DFT results

Pd2 Rb1 Te3 in R-3m / r²SCAN+rVV10 / gap slope with pressure: -89.7 meV/GPa / calculated gap slope with log volume: 2.06 eV / calculated least direct gap slope with log volume: 2.22 eV / hydrostatic bulk modulus: 22.9 GPa
Sr2BiGaSe5 in Cmc21 / r²SCAN+rVV10 / gap slope with pressure: -19.8 meV/GPa / calculated gap slope with log volume: 0.88 eV / calculated least direct gap slope with log volume: 0.65 eV / hydrostatic bulk modulus: 44.5 GPa
N2 O2 Pt1 in R-3m / r²SCAN+rVV10 / gap slope with pressure: 17.4 meV/GPa / calculated gap slope with log volume: -0.43 eV / calculated least direct gap slope with log volume: -0.70 eV / hydrostatic bulk modulus: 24.4 GPa
Ho2Ti2O7 (holmium titanate) in Fd-3m / r2SCAN meta-GGA (remark: 4f levels left out) / gap slope with pressure: 12.3 meV/GPa / calculated gap slope with log volume: -2.59 eV / calculated least direct gap slope with log volume: -2.02 eV / hydrostatic bulk modulus: 210 GPa [experiment: bulk modulus = 193.5 GPa (single crystal, resonant ultrasound spectroscopy)]
Ca11 Mn2 N10 in Cm / r2SCAN meta-GGA / gap slope with pressure: -10.6 meV/GPa / calculated gap slope with log volume: 0.64 eV / calculated least direct gap slope with log volume: 0.64 eV / log moment slope with log volume: 0.16 / hydrostatic bulk modulus: 60.0 GPa
O7 V1 Y3 in C222_1 / r2SCAN meta-GGA / gap slope with pressure: 1.8 meV/GPa / calculated gap slope with log volume: -0.26 eV / calculated least direct gap slope with log volume: -1.37 eV / hydrostatic bulk modulus: 150 GPa
Al2 Co1 La3 O9 in P-3m1 / r²SCAN+U / gap slope with pressure: 14.2 meV/GPa / calculated gap slope with log volume: -3.03 eV / calculated least direct gap slope with log volume: -3.04 eV / hydrostatic bulk modulus: 214 GPa
Mn1 O6 Pt1 Sr1 in P312 / r2SCAN meta-GGA / gap slope with pressure: -4.3 meV/GPa / calculated gap slope with log volume: 0.41 eV / calculated least direct gap slope with log volume: -0.67 eV / log moment slope with log volume: 0.46 / hydrostatic bulk modulus: 96.6 GPa
AgHgVO4 in C2 / r2SCAN meta-GGA / gap slope with pressure: -15.7 meV/GPa / calculated gap slope with log volume: 1.02 eV / calculated least direct gap slope with log volume: -0.06 eV / hydrostatic bulk modulus: 65.3 GPa
Ca3 S4 Sb2 Te2 in R-3m / r²SCAN+rVV10 / gap slope with pressure: -68.7 meV/GPa / calculated gap slope with log volume: 2.69 eV / calculated least direct gap slope with log volume: 2.69 eV / hydrostatic bulk modulus: 39.1 GPa
C12H8CoN4 in C2/c / r²SCAN+rVV10 / gap slope with pressure: -9.3 meV/GPa / calculated gap slope with log volume: 0.08 eV / calculated least direct gap slope with log volume: 0.23 eV / log moment slope with log volume: 0.02 / hydrostatic bulk modulus: 8.7 GPa
Cu2 O5 Sr1 Y1 in P4/mmm / r2SCAN meta-GGA / gap slope with pressure: -5.4 meV/GPa / calculated gap slope with log volume: 0.76 eV / calculated least direct gap slope with log volume: -0.67 eV / log moment slope with log volume: 0.72 / hydrostatic bulk modulus: 141 GPa
Cr1 F5 K2 O1 in Cmcm / r²SCAN+U / gap slope with pressure: 12.0 meV/GPa / calculated gap slope with log volume: -0.27 eV / calculated least direct gap slope with log volume: -0.27 eV / log moment slope with log volume: 0.05 / hydrostatic bulk modulus: 22.7 GPa
Aurivillius-phase barium bismuth niobate / r2SCAN meta-GGA / gap slope with pressure: 13.7 meV/GPa / calculated gap slope with log volume: -1.68 eV / calculated least direct gap slope with log volume: -1.72 eV / hydrostatic bulk modulus: 123 GPa
C12H16Cl2N2Si in P-1 / r²SCAN+rVV10 / gap slope with pressure: -93.8 meV/GPa / calculated gap slope with log volume: 1.20 eV / calculated least direct gap slope with log volume: 1.18 eV / hydrostatic bulk modulus: 12.8 GPa
H1 K1 O7 Se2 V1 in P2_1/m / r²SCAN+U / gap slope with pressure: -154 meV/GPa / calculated gap slope with log volume: 4.32 eV / calculated least direct gap slope with log volume: 4.01 eV / log moment slope with log volume: 0.13 / hydrostatic bulk modulus: 28.0 GPa
CuMnWO6 in P42nm / r²SCAN+U / gap slope with pressure: -4.2 meV/GPa / calculated gap slope with log volume: 0.85 eV / calculated least direct gap slope with log volume: 0.75 eV / log moment slope with log volume: 0.64 / hydrostatic bulk modulus: 205 GPa
Ba2 H3 I1 in P-3m1 / r2SCAN meta-GGA / gap slope with pressure: -23.0 meV/GPa / calculated gap slope with log volume: 0.67 eV / calculated least direct gap slope with log volume: -0.42 eV / hydrostatic bulk modulus: 29.2 GPa
Na2Co(SeO4)2·2H2O in P-1 / r²SCAN+U / gap slope with pressure: -1.8 meV/GPa / calculated gap slope with log volume: 0.09 eV / calculated least direct gap slope with log volume: 0.18 eV / log moment slope with log volume: -0.01 / hydrostatic bulk modulus: 47.0 GPa
Rb3 S3 Sb1 in P2_13 / r²SCAN+rVV10 / gap slope with pressure: 14.2 meV/GPa / calculated gap slope with log volume: -0.24 eV / calculated least direct gap slope with log volume: -0.33 eV / hydrostatic bulk modulus: 17.2 GPa
Ag1 Ga1 Se4 Si1 in I-4 / r²SCAN+rVV10 / gap slope with pressure: 57.3 meV/GPa / calculated gap slope with log volume: -2.35 eV / calculated least direct gap slope with log volume: -2.54 eV / hydrostatic bulk modulus: 41.0 GPa
Ge1 S2 Tl1 in Pnma / r²SCAN+rVV10 / gap slope with pressure: -136 meV/GPa / calculated gap slope with log volume: 3.09 eV / calculated least direct gap slope with log volume: 2.39 eV / hydrostatic bulk modulus: 22.7 GPa
Bi2Cu2O2TeS in P4mm / r2SCAN meta-GGA / gap slope with pressure: 43.3 meV/GPa / calculated gap slope with log volume: -3.40 eV / calculated least direct gap slope with log volume: -3.83 eV / hydrostatic bulk modulus: 78.5 GPa
Cu1 Mg1 P2 Y1 in P3m1 / r2SCAN meta-GGA / gap slope with pressure: 53.3 meV/GPa / calculated gap slope with log volume: -3.83 eV / hydrostatic bulk modulus: 71.9 GPa